Calculated properties

[r²SCAN with HSE06 band edges] PbAs2O6 (space group P-31m), Tl-for-Pb substitution: trap level E_t − E_v (+/0) = 1.01 eV, trap depth E_c − E_t (+/0) = 2.85 eV, trap level E_t − E_v (0/−) = 1.44 eV, trap depth E_c − E_t (0/−) = 2.42 eV
[PET-MAD-S 1.6 (machine-learned potential)] ZrTiCo2Cu2In2 (space group P-4m2), -1.6% biaxial strain in the (110) plane: volume per atom = 14.9 Å^3/atom
[r²SCAN+U] GdCo3O6 (space group C2/m): m_h* (2° from a) = 2.9 mₑ, hole effective mass along the b axis = 2.9 mₑ, effective mass of holes at 2° to the ab-plane normal = 2.9 mₑ
[r2SCAN] Ti2Co2Pt (space group P4/mbm) (remark: metallic, and in good metals electrons carry most of the heat): bulk-to-shear modulus ratio = 2.31, v_l = 5.44 km/s, sound velocity v_T (shear mode) = 2.85 km/s, average sound speed v_avg = 3.19 km/s, Debye temperature = 399 K, minimum phonon thermal conductivity = 1.1 W m⁻¹ K⁻¹
[r2SCAN] ScHfPt4Al2 (space group P-6m2): shear modulus of elasticity = 62.1 GPa, tensile modulus = 167 GPa, Poisson's ratio ν = 0.34, ρ_calc = 12.9 g/cm³, incompressibility K = 179 GPa, Ranganathan–Ostoja-Starzewski anisotropy index = 0.10
[PBEsol] Ru6CoAl (space group Pm-3): volume per atom = 13.4 Å^3/atom
[r²SCAN+rVV10] Rb3SmTm2Te6 (space group C2/m) (remark: 4f levels left out): E above hull = 0.0 meV per atom, ρ_calc = 5.72 g/cm³, formation energy with SOC = -1.621 eV/atom
[r²SCAN+rVV10] SrAg2SnSe2S2 (space group C2): density-of-states mass of conduction electrons = 0.29 mₑ, 300 K effective density of conduction-band states N_C = 3.9e+18 cm⁻³, ΔE to next CB = 1.32 eV, effective mass of a hole (m*_h) = 0.40 mₑ, m*_DOS,h = 0.43 mₑ, 300 K effective density of valence-band states N_V = 7.1e+18 cm⁻³
[r²SCAN+rVV10] CoFI (space group P21/m) (remark: without LO-TO splitting): highest optical phonon frequency at Γ = 404 cm-1
[r²SCAN with spin–orbit coupling] VCr2Fe (space group F-43m): V orbital moment for magnetization along the a axis = -0.020 μB, Fe orbital moment for magnetization along the a axis = 0.037 μB
[r2SCAN] InAl5As3Sb3 (space group P3m1): volume per atom = 27.0 Å^3/atom
[r2SCAN] Nb2Cu2GeSi (space group P4mm): electric field gradient V_zz at Cu = 0.76 ×10²¹ V/m², η_Q(Cu) = 0.28, magnitude of the Cu quadrupole coupling constant = 4.02 MHz, highest ν_NQR(Cu) = 2.04 MHz, electric field gradient V_zz at Ge = 1.57 ×10²¹ V/m², η_Q(Ge) = 0.00
[r2SCAN] Sc2PtAg (space group P4/mmm): minimum scandium–platinum bond distance d_min = 2.84 Å, minimum scandium–silver bond distance d_min = 2.96 Å
[r2SCAN] Ge2SiO6 (space group C2/c), neutral missing O atom, site 8f at 0.25 0.05 0.71, O-rich: E_form = 3.20 eV
[r2SCAN] Ba6Sc2Al4O15 (space group P2/c): average Ba vibrational frequency ω_av = 107 cm-1, average Sc vibrational frequency ω_av = 269 cm-1, average Al vibrational frequency ω_av = 484 cm-1, average O vibrational frequency ω_av = 395 cm-1
[r2SCAN] BiVSe2 (space group C2): Bi 6s PDOS at E_F (states/eV/Bi atom) = 0.025, Bi 6p PDOS at E_F (states/eV/Bi atom) = 0.37, V 3d PDOS at E_F (states/eV/V atom) = 0.18, Se 4p PDOS at E_F (states/eV/Se atom) = 0.037
[PBEsol] Pb3SeTe2 (space group P-3m1): calculated band gap = 0.48 eV
[r²SCAN+rVV10] Pb2AtBr3 (space group P3m1): volume per atom = 37.4 Å^3/atom
[PBEsol+DMFT] Co2Pt4AuCu (space group P4mm): maximum PM-phase persistent d-shell moment = 1.449 μB, max. d-shell μ_inst = 1.847 μB, mass enhancement factor = 2.762
[r2SCAN] Ba4EuPt3O12 (space group C2/m): volume per atom = 15.3 Å^3/atom
[r2SCAN] BaTeO3 (space group Pnma): volume per atom = 18.9 Å^3/atom; vs measured: volume 18.65 Å³/atom (diffraction)
[HSE06] Sr19O18(O2) (space group P4/nnc): calculated direct band gap = 4.72 eV
[r²SCAN+U+rVV10] Tl3Cu2Br2Cl5 (space group I4/mmm): magnetic moment per atom = 0.00 μB/atom
[the study of a defect (r²SCAN+rVV10, against HSE06's band edges)] InAsSe3 (space group Cmc21), interstitial H: defect formation energy at mid-gap under the most favorable growth conditions = 1.21 eV
[r2SCAN] Zr2NbAl (space group Cmcm): shear modulus of elasticity = 41.7 GPa, tensile modulus = 112 GPa, Poisson's ratio ν = 0.34, ρ_calc = 6.34 g/cm³, incompressibility K = 118 GPa, Ranganathan–Ostoja-Starzewski anisotropy index = 0.40
[r²SCAN+rVV10] lutetium hafnium aluminum oxide glass (Lu0.4Hf0.37Al0.23O1.685) (remark: a learned potential made the glass): volumetric mass density = 8.247 g/cm³, tensile modulus = 132.364 GPa, average cation coordination number = 5.838, avg. bond length = 2.110 Å, energy of formation ΔE_f = -3.641 eV/atom
[LAK] chalcopyrite ZnSnN2: calculated band gap = 0.76 eV
[r²SCAN+rVV10] 2H-WTe2: volume per atom = 25.7 Å^3/atom
[r²SCAN+rVV10] FeOCl-type TiNBr: formation energy from the elements = -1.64 eV/atom
[r2SCAN] MgZrCuAu (space group F-43m): interband ε_2 at 3 eV = 8.6, interband ε_2 at 5 eV = 9.3
[revTPSS] ZnCr2O4 (space group Fd-3m): Cr spin moment = 2.34 μB
[r²SCAN+rVV10] CsAgThS3 (space group Cmcm): ρ_calc = 5.55 g/cm³, decomposition energy (negative if stable) = -29 meV per atom, crystal binding energy relative to isolated atoms = 4.92 eV/atom